Calculated properties

r2SCANh predicts that Ti3W2O12 (Pbcn) (remark: without LO-TO splitting) has a top optical phonon of 1062 cm⁻¹. PET-OMat-S (machine-learned potential) gives YAgNiGe2 (I-4m2) (remark: without LO-TO splitting) a top optical phonon of 258 cm⁻¹. SevenNet-0 (machine-learned potential) gives TiHfO4 (I4_1/a) (remark: without LO-TO splitting) a top optical phonon of 727 cm⁻¹. EAM (force field) predicts that Ti5Co6Cu (Immm) (remark: doubtful: it relaxed to a cell whose proportions differ from the given one's by over 8%; without LO-TO splitting) has a top optical phonon of 312 cm⁻¹. HSE06 gives Ca2STe (P4/mmm) (remark: without LO-TO splitting) a top optical phonon of 237 cm⁻¹. PET-OMat-S (machine-learned potential) gives NaAcSeTe (R3m) (remark: without LO-TO splitting) a top optical phonon of 144 cm⁻¹. r2SCAN gives Sr2Ru3O10 (P-1) (remark: has imaginary modes; without LO-TO splitting) a top optical phonon of 816 cm⁻¹. PBEsol predicts that Ag10PtAu (Fmmm) (remark: without LO-TO splitting) has a top optical phonon of 179 cm⁻¹. PBEsol predicts that ScMgAg2Au3 (C2) (remark: without LO-TO splitting) has a top optical phonon of 317 cm⁻¹. r2SCAN+U gives Ca5MnO6 (C2/m) (remark: without LO-TO splitting) a top optical phonon of 530 cm⁻¹. r2SCAN predicts that Al6Sn5 (R-3c) (remark: without LO-TO splitting) has a top optical phonon of 305 cm⁻¹. MACE-MPA-0 (machine-learned potential) gives NbNi3Al4 (Pm) (remark: without LO-TO splitting) a top optical phonon of 383 cm⁻¹. GFN1-xTB (tight binding) predicts that Nb8V (I4/mmm) (remark: without LO-TO splitting) has a top optical phonon of 217 cm⁻¹. PET-MAD-S 1.6 (machine-learned potential) gives LaCuSn (P6_3mc) (on the lattice of LaAuSn) (remark: without LO-TO splitting) a top optical phonon of 136 cm⁻¹. rVV10 gives ZrPt2S3Se3 (P3m1) (remark: without LO-TO splitting) a top optical phonon of 307 cm⁻¹. r2SCAN predicts that Ca3BN3 (P6_3/m) (remark: without LO-TO splitting) has a top optical phonon of 865 cm⁻¹. r2SCAN gives CuGaS2 (Pmn2_1) (remark: without LO-TO splitting) a top optical phonon of 412 cm⁻¹. When CuGaS2 (chalcopyrite, I-42d) is measured, the highest zone-centre phonon is 372 cm⁻¹ (Raman spectroscopy). PET-OMat-S (machine-learned potential) predicts that D019 WCo3 (P63/mmc) (-2% uniaxial strain along [0001]) (remark: without LO-TO splitting) has a top optical phonon of 321 cm⁻¹. r2SCAN gives ZrTi2O6 (P1) (remark: without LO-TO splitting) a top optical phonon of 805 cm⁻¹. PBEsol gives BaMo2F8 (Immm) (remark: not the ground state; without LO-TO splitting) a top optical phonon of 537 cm⁻¹. PBEsol gives TaVPd10 (C2/m) (on the lattice of HfTaPd10) (remark: without LO-TO splitting) a top optical phonon of 224 cm⁻¹. r2SCAN predicts that Na2ScAsS4 (P2/m) (on the lattice of Na2ScSbS4) (remark: without LO-TO splitting) has a top optical phonon of 300 cm⁻¹. HSEsol gives Rh2In2Sn (P-3m1) (+3% biaxial strain in the (0001) plane, other dimensions held) (remark: without LO-TO splitting) a top optical phonon of 190 cm⁻¹. r2SCAN predicts that HfTiMoCo (P4mm) (remark: without LO-TO splitting) has a top optical phonon of 280 cm⁻¹.